| Formula | Symmetry | System | experiment | Method | Result |
|---|---|---|---|---|---|
| hexagonal phosphorus(V) fluoride (PF₅) | P6₃/mmc | - | - | r2SCAN+D3 | mass per unit volume 2.70 g cm⁻³ |
| FeZrF6 | P-1 | - | - | r2SCAN+U | mass per unit volume 3.49 g cm⁻³; energy relative to the most stable decomposition products 20 meV atom⁻¹ |
| LuCo4B4 | P42/nmc | - | - | DFT (r2SCAN) | mass per unit volume 8.89 g cm⁻³; electronic density of states at the Fermi level N(EF) 0.30 per eV per atom |
| trigonal Au₂YLiAs₂ | P3̄m1 | spin-unpolarized | - | DFT (r2SCAN) | mass per unit volume 8.92 g cm⁻³; atomisation energy per atom 3.82 eV/atom; electronic density of states at the Fermi level N(EF) 0.064 per eV per atom |
| hexagonal AuKTe | P6₃/mmc | - | - | HSEsol | mass per unit volume 6.59 g cm⁻³; energy relative to the most stable decomposition products -63 meV atom⁻¹ |
| monoclinic Cr₃Ti₂HfGe₃ | P2₁/c | - | - | DFT (r2SCAN) | mass per unit volume 7.61 g cm⁻³; energy relative to the most stable decomposition products 23 meV atom⁻¹; atomisation energy per atom 4.66 eV/atom; electronic density of states at the Fermi level N(EF) 0.47 per eV per atom |
| Lu3Ru3GeAs2 | P-6 | - | - | DFT (r2SCAN) | mass per unit volume 11.18 g cm⁻³; energy relative to the most stable decomposition products 83 meV atom⁻¹; atomisation energy per atom 5.55 eV/atom; electronic density of states at the Fermi level N(EF) 0.27 per eV per atom |
| rock-salt NaBr | Fm-3m | - | density 3.26 g/cm³ (298 K), cohesive energy 138.7 kcal/mol, or 3.007 eV per atom | r2SCAN+rVV10 | mass per unit volume 3.33 g cm⁻³; energy relative to the most stable decomposition products -457 meV atom⁻¹; atomisation energy per atom 3.11 eV/atom |
| HfCu2P2 | P-3m1 | - | - | DFT (r2SCAN) | mass per unit volume 8.03 g cm⁻³; atomisation energy per atom 4.90 eV/atom; electronic density of states at the Fermi level N(EF) 0.102 per eV per atom |
| orthorhombic CrAgK₂Te₂ | Pccm | - | - | DFT (r2SCAN) | mass per unit volume 4.53 g cm⁻³; energy relative to the most stable decomposition products 91 meV atom⁻¹; atomisation energy per atom 2.78 eV/atom |
| monoclinic Mo₂KF₇ | P2/m | - | - | DFT (r2SCAN) | mass per unit volume 3.48 g cm⁻³; atomisation energy per atom 4.53 eV/atom |
| rhombohedral neodymium(III) bromide (NdBr₃) | R3̄ | - | NdBr3 (orthorhombic, Cmcm): density 5.3 g/cm³ (298 K) | r2SCAN+rVV10 | mass per unit volume 4.26 g cm⁻³ |
| tetragonal Mn₂CaP₂ | I4/mmm | - | - | DFT (r2SCAN) | mass per unit volume 3.85 g cm⁻³; atomisation energy per atom 3.98 eV/atom |
| monoclinic Ti₂UO₆ | C2/m | - | density 6.36 g/cm³ (brannerite, single crystal, X-ray density) | DFT (PBE) | mass per unit volume 6.28 g cm⁻³; energy relative to the most stable decomposition products 12 meV atom⁻¹; atomisation energy per atom 7.06 eV/atom; electronic density of states at the Fermi level N(EF) 0.83 per eV per atom |
| SbSiTe3 | R-3 | - | - | r2SCAN+D4 | mass per unit volume 5.40 g cm⁻³ |
| Na6CuPt2O6 | Immm | - | - | DFT (r2SCAN) | mass per unit volume 5.69 g cm⁻³; energy relative to the most stable decomposition products 20 meV atom⁻¹; atomisation energy per atom 3.81 eV/atom |
| monoclinic CrBa₂O₄F₂ | C2 | - | - | r2SCAN+rVV10 | mass per unit volume 4.43 g cm⁻³; energy relative to the most stable decomposition products 88 meV atom⁻¹; atomisation energy per atom 5.45 eV/atom |
| NaAu2P | I41/amd | - | - | r2SCAN+rVV10 | mass per unit volume 8.84 g cm⁻³; atomisation energy per atom 3.41 eV/atom |
| IrSnAs | Pmn21 | - | - | DFT (r2SCAN) | mass per unit volume 11.04 g cm⁻³; atomisation energy per atom 4.75 eV/atom; electronic density of states at the Fermi level N(EF) 0.163 per eV per atom |
| tetragonal CuPt₂Si | P4/mmm | - | - | DFT (r2SCAN) | mass per unit volume 14.58 g cm⁻³; atomisation energy per atom 5.34 eV/atom; electronic density of states at the Fermi level N(EF) 0.308 per eV per atom |
| rhombohedral Al₇Cs₃O₁₂ | R3m | - | - | DFT (r2SCAN) | mass per unit volume 4.09 g cm⁻³; atomisation energy per atom 5.66 eV/atom |
| tetragonal MnTlSe₂ | I4̄m2 | - | - | DFT (r2SCAN) | mass per unit volume 6.58 g cm⁻³; atomisation energy per atom 3.16 eV/atom; electronic density of states at the Fermi level N(EF) 0.44 per eV per atom |
| tetragonal MgKAs | P4/nmm | - | a = 4.546, c = 7.716 Å | DFT (PBEsol) | mass per unit volume 2.899 g cm⁻³; ⟨dNN⟩ 2.956 Å; lattice constant a 4.528 Å; lattice parameter c 7.728 Å; As-site bond length averaged over the 4 nearest neighbours 2.713 Å |
| cubic perovskite thallium cadmium fluoride | - | - | density 7.309 g/cm³ (perovskite (cubic), 298 K, X-ray) | DFT (r2SCAN) | mass per unit volume 7.24 g cm⁻³; energy relative to the most stable decomposition products 8 meV atom⁻¹; atomisation energy per atom 3.41 eV/atom |
| hexagonal Ir₂AcB₂ | P6₂22 | - | - | DFT (PBE) | mass per unit volume 13.08 g cm⁻³; energy relative to the most stable decomposition products 48 meV atom⁻¹; atomisation energy per atom 6.80 eV/atom; electronic density of states at the Fermi level N(EF) 0.34 per eV per atom |
| Ba2TiReO6 | P4/mmm | - | - | DFT (r2SCAN) | mass per unit volume 7.77 g cm⁻³; energy relative to the most stable decomposition products -3 meV atom⁻¹; atomisation energy per atom 6.21 eV/atom |
| monoclinic RuLi₃O₄ | P2/c | - | - | r2SCAN+rVV10 | mass per unit volume 4.41 g cm⁻³; atomisation energy per atom 4.71 eV/atom |
| cubic Co₂FeBe | Fm3̄m | - | - | DFT (PBEsol) | mass per unit volume 7.752 g cm⁻³; ⟨dNN⟩ 2.334 Å; lattice constant a 5.390 Å; average distance from Be to its 8 nearest neighbors 2.334 Å; average distance from Fe to its 8 nearest neighbors 2.334 Å |
| orthorhombic BeLiBO₃ | C222₁ | - | - | DFT (r2SCAN) | mass per unit volume 2.97 g cm⁻³; energy relative to the most stable decomposition products 57 meV atom⁻¹; atomisation energy per atom 5.99 eV/atom |
| orthorhombic NbSr₂HO₃ | Immm | - | - | DFT (r2SCAN) | mass per unit volume 5.31 g cm⁻³; energy relative to the most stable decomposition products 114 meV atom⁻¹; atomisation energy per atom 5.33 eV/atom |
| cubic LuRa₂SbO₆ | Fm3̄m | - | - | DFT (r2SCAN) | mass per unit volume 9.28 g cm⁻³; atomisation energy per atom 5.56 eV/atom |
| hexagonal rhenium trioxide (ReO₃) | P6/mmm | - | ReO3 (Pm-3m): density 7.4 g/cm³ | DFT (r2SCAN) | mass per unit volume 6.74 g cm⁻³; energy relative to the most stable decomposition products 71 meV atom⁻¹; atomisation energy per atom 5.71 eV/atom; electronic density of states at the Fermi level N(EF) 0.45 per eV per atom |